BaLaCuTe3 (Pnma) | r2SCAN+rVV10 | theoretical electronic band gap: 1.0 eV
K$_{8}$TaMo$_{7}$O$_{24}$ (Pm-3m), pH: 7 | a Pourbaix diagram (r2SCAN, with tabulated energies of ions and oxides) | Pourbaix decomposition energy at pH 7 and 1.23 V: 0.28 eV/atom | atomic fraction lost to dissolution or gas evolution at pH 7 and 1.23 V (excluding O and H): 94 % | volume ratio of oxygen-containing solid products to the parent phase at pH 7 and 1.23 V: 0.1
Ca$_{2}$PtAuP$_{2}$ (P-6m2), +4.5% (001) biaxial strain | PBEsol | minimum optical phonon frequency ω$_{min}$ at the Γ point (imaginary modes negative): 41.33 cm-1
Mg3WO6 (R-3), Al on Mg's site, in the growth that favours it most | r2SCAN with HSE06 band edges | formation energy ΔE$_{f}$ with the Fermi level at the center of the bandgap: -0.22 eV
AgIn$_{3}$As$_{2}$S$_{2}$ (P-4m2) | r2SCAN+rVV10 shifted to the HSE06 gap | theoretical absorption edge offset above E$_{g}$: 0.03 eV | direct absorption edge (α = 10 μm⁻¹): 2.49 eV | absorption coefficient at 589 nm from direct transitions: 8.8 per μm | ideal solar cell efficiency for a 0.5 μm thick absorber with direct absorption only: 21.8 %
LiNdTe$_{5}$Se (Pmmn) | vdW-DF3-opt2 | volumetric mass density: 6.18 g/cm3 | energy above the convex hull of competing phases: 61 meV/atom | total DOS at the Fermi energy: 0.31 per eV per atom
Ca2InSbN (P4/mmm) | r2SCAN | elastic constant C$_{11}$: 111 GPa | elastic constant C$_{12}$: 30.6 GPa | elastic constant C$_{13}$: 37.0 GPa | elastic constant C$_{33}$: 130 GPa | elastic constant C$_{44}$: 43.7 GPa | elastic constant C$_{66}$: 43.7 GPa
Cr$_{3}$C$_{2}$ (Cmcm), ε_[010] = +2.4%, uniaxial | r2SCAN | cell parameter a: 2.797 Å | length of lattice vector b: 9.392 Å | lattice parameter c: 6.787 Å | volumetric mass density: 6.708 g/cm3 | avg. NN distance r$_{NN}$: 1.961 Å | distance from chromium to the closest atom in its first coordination shell: 1.937 Å; vs experiment: unstrained Cr3C2 (orthorhombic, Pnma): density = 6.68 g/cm³ (X-ray density)